Simulation summary

formula; space group; case; functional; average volume per atom [Å³/atom]; measured
HfMoC; P3m1; -; PET-OMat-S (machine-learned potential); 14; -
Al4Sb3P; P-43m; -; DFT (PBEsol); 27; -
Li3Ta3Se4S2; R3m; -; DFT (r2SCAN); 17; -
GaYN2; P-4m2; 7.5 GPa; AM05; 14; -
GdBS3; P-1; -; DFT (r2SCAN); 21; -
Ru2Si; I4/mmm; -; DFT (r2SCAN); 13; -
La5B2O2N4; C2/m; -; r²SCAN+rVV10; 15; -
scandium orthoborate (ScBO3); R32; -; DFT (PBE); 10; ScBO3 (R-3c): volume = 9.93 Å³/atom (diffraction)
CaNaSb; Pnma; -; DFT (r2SCAN); 29; -
BeIr2Ru; P4/mmm; -; DFT (r2SCAN); 12; -
VCs2Cl6; I4/mmm; -; r²SCAN+U+rVV10; 29; -
Pb; Fm-3m; -; AM05; 31; volume = 30.32 Å³/atom (diffraction)
zinc silicon nitride (ZnSiN2); R3m; -1.5% biaxial strain parallel to (0001); SevenNet-l3i5+D3(BJ) (machine-learned potential); 10; -
ordered K0.5Na0.5TaO3; R3m; -; DFT (r2SCAN); 13; -
cubic CsSnBr3; Pm-3m; -; DFT (PBE); 41; -
AgAu; P4/mmm; -; DFT (PBE); 18; -
LiNa5O3; Amm2; -; DFT (PBE); 13; -
Zr2Li5; R-3m; -; PW91; 20; -
LiCdSb; F-43m; -; hybrid DFT (HSE06); 24; -
rock-salt strontium monoxide; Fm-3m; -2% biaxial strain parallel to (001); PET-OMat-S (machine-learned potential); 17; unstrained SrO (Fm-3m): volume = 17.18 Å³/atom (diffraction)
GaInO3; R-3; -; hybrid DFT (HSE06); 11; GaInO3 (P63/mmc): volume = 11.42 Å³/atom (diffraction)
Sr2NCl; R-3m; -; PBE+D3; 23; volume = 22.81 Å³/atom (diffraction)
Ag2RbSbS4; I-42m; -; DFT (r2SCAN); 26; Ag2RbSbS4 (P3221): volume = 26.49 Å³/atom (diffraction)
ordered CsSr0.5Ca0.5Br3; P2_1/c; -; r²SCAN+rVV10; 38; -
2H-molybdenum(IV) selenide; P6_3/mmc; -; rev-vdW-DF2; 21; -
ordered AlP0.5Sb0.5; P-4m2; -; DFT (PBEsol); 25; -
U2KO6; P2_12_12_1; -; r²SCAN+U; 17; -
AcBi2O4I; P4/mmm; -; r²SCAN+D4; 20; -
K2PtCl6-type rubidium hexachlorotellurate(IV); -; -; r²SCANh; 30; volume = 29.66 Å³/atom (diffraction)
KH2Cl3; Imm2; -; r²SCAN+rVV10; 22; -
VMoC2; R-3m; -; DFT (PBEsol); 9; -
LiAlSiS4; Pc; -; r²SCAN+rVV10; 21; -